Computed values

| Crystal | Symmetry | measured | Theory | Phonon-limited resistivity at 300 K [μΩ cm] |
|---|---|---|---|---|
| Ti2HfCN2 | Imm2 | - | DFT (PBEsol) | 16 |
| orthorhombic ZnZr2N | Cmcm | - | DFT (r2SCAN) | 75 |
| orthorhombic Sn2Ir2Mg | Pmmn | - | DFT (PBEsol) | 24 |
| Mo2Nb3N5 | P-6m2 | - | DFT (r2SCAN) | 99 |
| Mg2Ni3In | R-3m | - | DFT (r2SCAN) | 21 |
| tetragonal ZnYSi | I41md | - | DFT (PBEsol) | 26 |
| Y2ZrN3 | P-3m1 | - | DFT (r2SCAN) | 22 |
| tetragonal Ni2LuB2C | I4/mmm | resistivity = 36 μΩ cm (single crystal, 300 K, dc transport) | DFT (r2SCAN) | 41 |
| orthorhombic Ru2LaB2 | Fddd | - | DFT (r2SCAN) | 57 |
| AuAg2In | I-4m2 | - | DFT (r2SCAN) | 6 |
| tetragonal CuZrGe2 | P4/nmm | - | DFT (r2SCAN) | 24 |